Computed values

Within DFT (r2SCAN), AlBaGa2Zn (space group No. 119) (uniaxial strain ε = -2% along [001]) is found to have a mean transverse strain of 0.614 %. AgIn3Sr2 (space group No. 8) was studied in DFT (r2SCAN), where its electron phonon coupling lambda equals 0.43, its three lowest branches share of lambda equals 40 %, its superconducting temperature equals 0.24 K, its superconducting temperature anisotropic equals 0.27 K, its superconducting temperature by McMillan's formula equals 0.28 K and its superconducting temperature by Allen and Dynes formula equals 0.28 K. Ge2K2O7Pb2 (space group No. 147) was studied in DFT (r2SCAN), where its density equals 5.41 g/cm³, its energy above competing phases equals -40 meV/atom and its cohesive energy equals 4.42 eV/atom. Cl6Rb3Tl (space group No. 14) was studied in r2SCAN+rVV10, where its electron density of states mass equals 0.98 m_e, its effective density of conduction states at 300 K equals 2.4e+19 per cm³, its distance to the next conduction band equals 0.22 eV, its hole mass equals 4.3 m_e, its hole density of states mass equals 6.7 m_e and its effective density of valence states at 300 K equals 4.4e+20 per cm³. Within DFT (r2SCAN), CoCuSb (space group No. 129) is found to have a net magnetic moment of 0.5 μB/atom. GaIr5V4 (space group No. 123) was studied in DFT (r2SCAN), where its bulk modulus equals 268 GPa. F9SbSn3 (space group No. 57) was studied in hybrid DFT (HSE06), where its calculated least direct gap equals 4.52 eV, its calculated band gap with spin-orbit coupling equals 4.49 eV and its calculated least direct gap with spin-orbit coupling equals 4.49 eV. Within DFT (r2SCAN), ZrTaMn4 (space group R3m) is found to have a calculated band gap with spin-orbit coupling of 0.00 eV. Within DFT (r2SCAN), PtRh4Y5 (space group No. 123) is found to have a plasma frequency of 4.44 eV, a rms Fermi velocity of 5.62 ×10⁵ m/s, a resistivity times mean free path of 15.8 ×10⁻¹⁶ Ω m², a lowest plasma frequency of 3.89 eV, a highest plasma frequency of 5.38 eV and a resistivity times mean free path along best axis of 12.4 ×10⁻¹⁶ Ω m². Be3F9RbZn (space group No. 188) was studied in DFT (r2SCAN) (remark: signs depend on the cell's orientation), where its Pockels coefficient (r22) equals -0.45 pm/V. Within DFT (LDA), Nb2O7Sn2 (space group No. 12) is found to have a calculated band gap of 0.9 eV. Measurements on Nb2O7Sn2 (Fd-3m) find a band gap of 2.3 eV (powder, diffuse reflectance absorption edge). Within r2SCAN+rVV10, Br5CaLiRb2 (space group No. 36) is found to have a formation energy of -2.1 eV/atom.